Simulation summary

DFT (PBEsol) gives Hf<sub>2</sub>VN<sub>3</sub> [P-3m1, No. 164] (remark: doubtful) a cell volume per atom of 10.5 Å^3/atom.

rSCAN predicts that SnSiO4 [P21] has a cell volume per atom of 17.8 Å^3/atom.

r2SCAN meta-GGA gives Rb2OsRe2O12 [I41/a] a cell volume per atom of 19.8 Å^3/atom.

r2SCAN meta-GGA gives CsKTa<sub>2</sub>S<sub>6</sub> [R3m, No. 160] a cell volume per atom of 24.2 Å^3/atom.

In experiments on PbGa2O4 (Ama2), the volume is 15.07 Å³/atom (diffraction). r2SCAN+rVV10 gives PbGa<sub>2</sub>O<sub>4</sub> [Ama2, No. 40] a cell volume per atom of 14.7 Å^3/atom.

r2SCAN+rVV10 gives Cs2OsO4Cl2 [P-4] a cell volume per atom of 28.5 Å^3/atom.

r2SCAN meta-GGA predicts that NaAu<sub>2</sub>Al [P6<sub>3</sub>/mmc, No. 194] has a cell volume per atom of 19.1 Å^3/atom.

Experimentally, unstrained ScAuGe (P63mc) has a volume of 18.34 Å³/atom (diffraction). AM05 gives ScAuGe [P63mc] (-3% biaxial strain in the (0001) plane) a cell volume per atom of 17.6 Å^3/atom.